r2SCAN+D4 predicts that PCl₂F (Pnma) has a density of 2.01 g/cm³ and an energy above competing phases of 36 meV/atom.

r2SCAN+rVV10 predicts that Li₅Hg₃ (P4/mmm) has a density of 7.65 g/cm³, an energy above competing phases of 13 meV/atom, a cohesive energy of 1.61 eV/atom and a states at Fermi level of 0.33 per eV per atom.

r²SCAN predicts that ScPtHg (F-43m) has a density of 11.14 g/cm³, a cohesive energy of 4.09 eV/atom and a states at Fermi level of 0.51 per eV per atom.

HSE06@PBE predicts that a 2D form of CdCl₂ (R3̄m) (4 layers) has a calculated smallest direct gap of 4.899 eV. Experiment gives bulk CdCl2 (R-3m) a band gap of 6.4 eV (single crystal, near-normal-incidence reflectance).

SevenNet-0 (machine-learned potential) predicts that Sc₅InN₆(100) surface (C2/m) (14.3 Å film) has a surface energy of 2.30 J/m².

r²SCAN gives orthorhombic CsAgCl₂ a static dielectric constant of 8.3.

HSE predicts that K2PtZnO (I4mm) has a calculated least direct gap of 1.95 eV.

GGA-PBE predicts that beta-Sn₃N₄(0001) surface (P6₃/m) (8.6 Å film) (remark: doubtful: it includes the strain energy of another functional's geometry) has a surface energy of 1.53 J/m².

r²SCAN gives BaAuF (Pnma) a net magnetic moment of 0.00 μB per atom.

r²SCAN gives CsCdP (P6̄m2) a density of 4.67 g/cm³, an energy above competing phases of 11 meV/atom and a cohesive energy of 2.17 eV/atom.

RPBE gives TiCuAl4 (I4/mmm) a density of states within about 0.2 eV of the Fermi level of 0.873 states/eV per atom.

DFT-LDA gives Ti₂Mo₂Hg (I4/mmm) a density of 10.11 g/cm³ and a states at Fermi level of 0.79 per eV per atom.

r²SCAN predicts that AuCrS₂ (R3̄m) has a mean electron effective mass of 0.65 electron masses.

r²SCAN predicts that Ca2Pd2In (C2/c) has a width of the hyperbolic range of photon energy of 0.00 eV, a chroma C* of 10, a lightness L* of 83, a redness a* of -1, a yellowness b* of 10 and a least plasma energy over polarisations of 2.50 eV.

GW (G0W0 from PBEsol) gives CaMg₂P₂ (P3̄m1) a calculated band gap of 2.28 eV.

r²SCAN predicts that SrGa₂ (P6/mmm) has a density of 4.90 g/cm³, an energy above competing phases of -55 meV/atom, a cohesive energy of 3.09 eV/atom and a states at Fermi level of 0.38 per eV per atom.